Simulation summary

crystal, space group, system, method, remark, result, experiment
MoWIrPt5, Amm2, 1 + 1 superlattice, PET-OMat-S (machine-learned potential), -, G_VRH 98.30 GPa; Young's modulus E in the Hill approximation 263.2 GPa; maximum zone-centre phonon frequency ω_max of the modelled cell 183.1 1/cm; polycrystalline Poisson's ratio ν (Hill average) 0.339; polycrystalline longitudinal elastic wave velocity v_l 4.548 km/s; polycrystalline shear wave velocity 2.246 km/s, -
TiNbVW, F-43m, +0.75% biaxial strain in the (001) plane, HSE06 hybrid DFT, -, lowest zone-centre optic mode frequency (negative when imaginary) 142.2 1/cm, -
BaCaAsF, P4/nmm, -, r²SCAN+rVV10, -, ab-plane effective electron mass 1.1 m0; effective electron mass in the c direction 0.78 m0, -
IrSe2Br12, C2/m, -, r²SCAN+rVV10, -, mean atomic volume 30.2 Å3/atom, -
ScSnTe, P4/nmm, +1% biaxial strain in the (001) plane, SevenNet-0 (machine-learned potential), without LO-TO splitting, ω_max(Γ) 189 1/cm, -
CoSn, P63/mmc, -, HSE06 hybrid DFT, -, density of states within about 0.2 eV of the Fermi energy 0.342 states/eV per atom; average Fermi velocity 7.315 10⁵ m/s, -
CdP2, I4_122, -, "derived from AMSET without the carriers' screening of phonons (r²SCAN's bands fitted to HSE06's, with spin-orbit coupling), and from the phonons' Boltzmann equation (r²SCAN+rVV10)", -, "dimensionless figure of merit at 600 K, optimized over hole concentration, with the phonon thermal conductivity scaled from 300 K 0.411", -
Cu6Sn5, C2/c, dilute Si solute, r2SCAN meta-GGA, it replaces Sn; with a chemical potential of 0.0 eV for the replaced atom, E_sol relative to the pure solute element 0.48 eV, -
D03 Cu3Al, -, "Li_Cu (next to 4 Al and 4 Cu), 4.17% Li", GGA-PBEsol, -, density of states within about 0.4 eV of the Fermi energy 0.276 states/eV per atom, -
NbIrB3, Cmcm, -, r2SCAN meta-GGA, -, elastic constant C44 167 GPa; elastic constant C55 160 GPa; elastic constant C66 162 GPa, -
IrSiS, P2_1/c, at 600 K, r2SCAN meta-GGA, -, phonon frequency below which 50% of the heat is carried for a grain size of 100 nm 85 1/cm; phonon frequency below which 90% of the heat is carried for a grain size of 100 nm 137 1/cm, -
AlIn2N3, Imm2, -, r2SCAN meta-GGA, -, polycrystalline shear wave velocity 3.529 km/s; Debye temperature derived from elastic moduli 490.6 K, -
Pd3Te2, Cmcm, -, PBEsol with spin–orbit coupling, -, plasma frequency along the a axis 4.8 eV; b-axis plasma energy 3.2 eV; c-axis plasma frequency 5.1 eV, -
Ba2AuZn, Amm2, -, r2SCAN meta-GGA, -, "plasma frequency ω_p 3.26 eV; Fermi velocity v_F (rms) 4.15 ×10⁵ m/s; product of resistivity and mean free path 20.7 ×10⁻¹⁶ Ω m²; ω_p,min 2.54 eV; ω_p,max 3.84 eV; resistivity scaling figure of merit ρλ for the best axis 15.6 ×10⁻¹⁶ Ω m²", -
NiAs-type PtSn, -, -0.75% biaxial strain in the (0001) plane, PET-OMat-S (machine-learned potential), -, mean atomic volume 20.6 Å3/atom, unstrained PtSn (P63/mmc): volume = 19.91 Å³/atom (diffraction)
CaCo4B4, P42/n, -, r2SCAN meta-GGA, -, "relative change in magnetic moment per unit volumetric strain, (dM/M)/(dV/V) 6.88; K 204 GPa", -